DFT results

When Fe7Ta4Ge6 (Im-3m) is calculated with r2SCAN (remark: metallic, and in good metals electrons carry most of the heat), the Pugh ratio (K/G) is 1.85, the longitudinal acoustic velocity is 5.15 km s⁻¹, the transverse speed of sound is 2.89 km s⁻¹, the v_m is 3.21 km s⁻¹, the Debye temperature θ_D is 399 K and the minimum lattice thermal conductivity κ_min is 1.1 W/m-K.
When SrGeSeO6 (P-31c) is calculated with r2SCAN shifted to the HSE06 gap, the long-wavelength index of refraction is 1.80, the ε_∞ is 3.25, the n(589 nm) is 1.83, the birefringence Δn at long wavelengths is 0.040, the birefringence at a wavelength of 589 nm is 0.044 and the Abbe no. is 49.
When GaZn2Mg2 (Immm) is calculated with r2SCAN, the worst-axis ρ_0λ is 13.9 ×10⁻¹⁶ Ω m².
When a N vacancy (V_N) in amorphous AlN (avg. over sites) is calculated with HSE06 (remark: this method failed its lab check in oxides; a learned potential made the glass), the trap level E_t − E_v (3+/2+) is 1.23 eV, the trap depth E_c − E_t (3+/2+) is 2.29 eV, the trap level E_t − E_v (2+/1+) is 1.02 eV, the trap depth E_c − E_t (2+/1+) is 2.49 eV, the trap level E_t − E_v (1+/0) is 2.90 eV and the trap depth E_c − E_t (1+/0) is 0.62 eV.
When ScCe3Tl4S8 (R-3m) is calculated with r2SCAN+rVV10, the magnetization is 0.082 T.
We ran HSE06+SOC on positive charge carriers (holes) in PdNa2Se2 (Cmc21) and found that its peak relaxation-time-normalized power factor at 300 K is 9.9 ×10¹⁰ W/(m K² s), its peak relaxation-time-normalized power factor at 600 K is 25 ×10¹⁰ W/(m K² s) and its peak relaxation-time-normalized power factor at 900 K is 42 ×10¹⁰ W/(m K² s).
When A15 PdTi3 is calculated with MACE-MPA-0 (machine-learned potential), the V/N is 16.2 Å3/atom.
We ran r2SCAN on MoLaN3 (R3c) (remark: signs depend on the cell's orientation) and found that its piezoelectric coefficient e15 is -5.66 C/m², its piezoelectric coefficient e22 is -0.13 C/m², its piezoelectric coefficient e31 is -1.59 C/m² and its piezoelectric coefficient e33 is -3.77 C/m².
Experimentally, InAs (wurtzite, P63mc) has a band gap of 0.44 eV (nanostructure, 300 K, polarized photocurrent spectroscopy). We ran HSE06 on wurtzite InAs (P63mc) (+2% uniaxial strain along [11-20], other dimensions held) and found that its theoretical band-gap energy is 0.30 eV.
We ran PBEsol on AgY2Mg (Fm-3m) and found that its V/N is 24.6 Å3/atom.
When GaZnAu (F-43m) is calculated with r2SCAN, the Au–Ga nearest-neighbor distance is 2.61 angstrom and the Au–Zn nearest-neighbor distance is 2.61 angstrom.
When amorphous S-As-Sb (23 at.% As and 21 at.% Sb, balance S) is calculated with a learned potential, the specific mass is 3.599 g/cm^3, the atomic number density ρ_0 is 35.677 atoms/nm³ and the mean coordination number is 2.467.
We ran Boltzmann equation in r2SCAN on Mo3AlMgLiO12 (Pna21) (temperature: 300) and found that its mean relative phonon linewidth at 300 K (BTE, r2SCAN) is 5.52 % and its relative coherence contribution to the lattice thermal conductivity at 300 K (BTE, r2SCAN) is 66.75 %.
We ran HSE06 on a learned potential's paths on O migration by the vacancy mechanism in Ba2ZnUO6 (Fm-3m) (charge: -2, path: the easiest) and found that its migration barrier E_m is 0.60 eV.
When Al8Hf3Y (R3m) is calculated with r2SCAN, the real relative permittivity (n² − k²) at 633 nm is 6.2 and the imaginary relative permittivity (2nk) at 633 nm is 33.
We ran r2SCAN+rVV10 with HSE06 band edges on a Te-on-Zn antisite defect (Te_Zn) in ordered Hg0.5Zn0.5Te (P-4m2) (under the most favorable growth conditions for the defect) (remark: further charges may be stable) and found that its energy of formation for net charge +2 with the electron chemical potential at the VBM is 1.15 eV, its energy of formation for net charge +1 with the electron chemical potential at the VBM is 1.16 eV and its energy of formation for net charge 0 with the electron chemical potential at the VBM is 1.41 eV.
We ran HSE06 on Pb3Sn2Si3 (Cmm2) and found that its lowest zone-centre optic mode frequency (negative when imaginary) is 20.84 cm⁻¹.
We ran PBEsol on Al2CuPt2 (P3m1) (remark: without LO-TO splitting) and found that its ω_max(Γ) is 355 cm⁻¹.
We ran r2SCAN on GaNiLi (P63/mmc) and found that its occupation n_3d per Ni atom is 8.9, its occupied Ni 3d band center relative to the Fermi level is -1.81 eV, its occupation n_4s per Ga atom is 1.3, its occupied Ga 4s band center relative to the Fermi level is -6.72 eV, its occupation n_4p per Ga atom is 2.6 and its occupied Ga 4p band center relative to the Fermi level is -2.95 eV.
When MoCr2Si6 (C222) (at 300 K) is calculated with r2SCAN, the median phonon mean free path for heat conduction is 45 nm, the median phonon group velocity (heat-carrying modes) is 4.9 km s⁻¹ and the median τ_ph (heat carriers) is 8.4 ps.
We ran r2SCAN on V3Ca5O13 (P63/m) and found that its volumetric mass density is 3.21 g/cm^3, its energy relative to competing phases is 9 meV per atom and its E_coh is 5.94 eV per atom.
We ran PBEsol on chalcopyrite CuBSe2 (12 GPa) and found that its electron effective mass is 0.40 m0.
When SnTiO3 (P6322) is calculated with r2SCAN, the E_f is -2.54 eV per atom.
When C19H16ClRh (C2) is calculated with r2SCAN+rVV10, the C–H nearest-neighbor distance is 1.08 angstrom, the nearest-neighbour C–C distance is 1.39 angstrom, the Rh–C nearest-neighbor distance is 2.08 angstrom and the Rh–Cl nearest-neighbor distance is 2.39 angstrom.